DFT results

[r2SCAN+rVV10, against HSE06's band edges] Bi4As2S3 in P-3m1, interstitial Cl: deepest defect level measured from the nearest band edge = 0.06 eV
[r2SCAN+rVV10] Ba2MnInSe5 in Cmc2_1, #36: ρλ along the worst axis = 573 ×10⁻¹⁶ Ω m², transport spin polarization = 100 %
[r²SCAN] TiMoIr6 in P4/mmm: interband contribution to ε_2 at 0.5 eV = 21, interband contribution to ε_2 at 0.75 eV = 39, interband contribution to ε_2 at 1 eV = 46, interband contribution to ε_2 at 1.25 eV = 56, interband contribution to ε_2 at 1.5 eV = 50, interband contribution to ε_2 at 2 eV = 48
[r²SCAN] Lu2CoAl3 in P63/mmc: logarithmic volume derivative of the magnetic moment = 3.57, bulk modulus −V(∂P/∂V) = 96.2 GPa
[HSE06] BaSb2O6 (barium antimonate) in Pbam, #55: average volume per atom = 13.6 A^3/atom [measured: BaSb2O6 (P-31m): volume 15.59 Å³/atom (294 K, diffraction)]
[r²SCAN] MgSc2O4 in Fd-3m, #227: η_Q(O) = 0.00, O quadrupolar coupling constant C_Q (absolute value) = 0.863 MHz, highest ν_NQR(O) = 0.259 MHz
[r2SCAN+U] SrMnWO6 in P2_1/c, #14: crystal density = 6.26 g/cm3, E_hull (compound itself excluded from the hull) = 151 meV per atom
[HSE06] Hf4AuZnN2 (11-20) surface in P-6m2, #187, film thickness 8.0 Å (remark: doubtful: it includes the strain energy of another functional's geometry): E_surf = 1.95 J/m²
[r2SCAN+rVV10] Cs3La2BiTe6 in C2/m: mean Cs Bader volume = 41.1 Å^3, mean La Bader volume = 24.1 Å^3, mean Bi Bader volume = 27.2 Å^3, mean Te Bader volume = 51.0 Å^3
[PBEsol] ZrVCu2Pb4 in P4mm, #99: average volume per atom = 20.6 A^3/atom
[r2SCAN+rVV10] HfSnSe4 in P2/m, #10: zz component of the Hf electric-field-gradient tensor in its principal axis system = 6.20 ×10²¹ V/m², η_Q(Hf) = 0.83, Hf quadrupolar coupling constant C_Q (absolute value) = 505 MHz, highest ν_NQR(Hf) = 100 MHz, zz component of the Sn electric-field-gradient tensor in its principal axis system = 6.69 ×10²¹ V/m², η_Q(Sn) = 0.13
[r2SCAN+rVV10] Bi4GeTe7 in P-3m1, #164, neutral vacancy on the tellurium sublattice, Wyckoff 2c, x = 0, y = 0, z = 0.22, tellurium-rich: formation energy of the unrelaxed defect = 1.90 eV, net moment change = 0.0 Bohr magnetons
[r2SCAN with HSE06 band edges] ZnBe3Te4 in P-43m, #215, beryllium self-interstitial (remark: further charges may be stable): unpaired-electron count n_unp at a net charge of +2 = 0.00, unpaired-electron count n_unp at a net charge of +1 = 1, unpaired-electron count n_unp at a net charge of 0 = 0.00
[r2SCAN+rVV10 with HSE06 band edges] P-3m1 Cs2PtC2 (10-10) grown on Fd-3m Ge (110): hole barrier from Cs2PtC2 into Ge = 0.124 eV, electron barrier from Ge into Cs2PtC2 = 0.968 eV
[vdW-DF2] antifluorite sodium telluride: calculated VBM–CBM gap = 1.86 eV
[r²SCAN] In5AsSb4 in R-3m, at 6 GPa: cell length a = 4.102 angstrom, length of lattice vector c = 51.39 angstrom, crystal density = 7.556 g/cm3, ⟨d_NN⟩ = 2.898 angstrom, shortest Sb–X distance (X in the first shell) = 2.929 angstrom, distance from antimony to the furthest atom in its first coordination sphere = 2.981 angstrom